{"compound": "C1 Li2 Ni1", "space_group": "No. 191", "method": "r2SCAN+rVV10", "largest principal plasma frequency [eV]": 8.77, "ratio of the largest to the intermediate principal plasma frequency": 3.6}
{"compound": "Cd1 Fe2 S4", "space_group": "No. 50", "method": "DFT (r2SCAN)", "maximum atomic magnetic moment μ_max [μ_B]": 3.28, "net magnetization [T]": 0.00, "energy of the lowest non-ferromagnetic order relative to the ferromagnetic state [meV per magnetic atom]": -583}
{"compound": "TcCl3", "space_group": "C2/m", "method": "r2SCAN+rVV10", "layer exfoliation energy [meV/Å²]": 15.4}
{"compound": "Cl2 Nb1 S2", "space_group": "No. 64", "method": "r2SCAN+rVV10", "mean sound velocity (Debye average) [km/s]": 1.83, "longitudinal sound velocity along the fastest direction [km/s]": 5.87, "slowest speed of sound in any crystal direction [km/s]": 0.77, "characteristic acoustic impedance of the polycrystalline material [MRayl]": 13.2, "Cahill's glass limit of the phonon thermal conductivity at 300 K [W m-1 K-1]": 0.54}
{"compound": "Cu2 Li1 Si1", "space_group": "No. 225", "method": "DFT (PBEsol)", "elastic constant C44 [GPa]": 106.2, "isotropic Poisson ratio (VRH)": 0.277, "longitudinal wave velocity of the polycrystalline aggregate [km/s]": 5.851, "polycrystalline shear wave velocity [km/s]": 3.250, "Debye temperature from elastic wave velocities [K]": 477.6}
{"compound": "F3 Li1 Zn1", "space_group": "No. 62", "method": "DFT (r2SCAN)", "calculated density [g cm⁻³]": 4.22, "cohesion energy [eV per atom]": 3.93}
{"compound": "tetragonal thallium monosulfide", "space_group": "No. 140", "method": "r2SCAN+rVV10", "calculated density [g cm⁻³]": 7.61, "energy relative to competing phases [meV/atom]": -1, "cohesion energy [eV per atom]": 3.04, "experiment": "density 7.62 g/cm³ (tetragonal)"}
{"compound": "K2NiF4-type Sr2FeO4", "method": "r2SCAN+U", "remark": "the magnetic order is undecided", "maximum atomic magnetic moment μ_max [μ_B]": 3.48, "net magnetization [T]": 0.50, "unsigned degree of spin polarisation at E_F [%]": 100, "energy of the lowest non-ferromagnetic order relative to the ferromagnetic state [meV per magnetic atom]": 4, "experiment": "ordered moment 2.65 μB (for Fe, 1.8 K, neutron powder diffraction)"}
{"compound": "Ag3Rh", "space_group": "Pm-3m", "method": "DFT (PBEsol)", "enthalpy of formation [eV per atom]": 0.24}
{"compound": "Au1 Bi1 Na2", "space_group": "No. 194", "method": "DFT (r2SCAN)", "volume per atom [Å³ per atom]": 26.6}
{"compound": "Al1 Re1 Si1", "space_group": "No. 63", "method": "DFT (r2SCAN)", "volume per atom [Å³ per atom]": 13.4}
{"compound": "Cr1 Ge1 Mn1 O6", "space_group": "No. 12", "method": "r2SCAN+U", "calculated density [g cm⁻³]": 5.43}
{"compound": "cubic gallium(III) phosphide", "system": "under an applied pressure of 8 GPa", "method": "DFT (PBEsol)", "bulk elastic modulus [GPa]": 119, "experiment": "GaP (zincblende, F-43m) at ambient pressure: bulk modulus 88.7 GPa"}
{"compound": "γ-CuTi-type ZrAg", "method": "WC", "average DOS within approximately ±0.2 eV of the Fermi level [states/eV per atom]": 0.555, "average Fermi velocity [10⁵ m/s]": 5.037}
{"compound": "Al1 Cr1 Si1", "space_group": "No. 153", "system": "spin polarisation off", "method": "DFT (r2SCAN)", "G-modulus [GPa]": 117, "Young modulus [GPa]": 288}
{"compound": "Al3 As2 P1", "space_group": "No. 156", "method": "PET-OMAD-S (machine-learned potential)", "enthalpy of formation [eV per atom]": -0.47}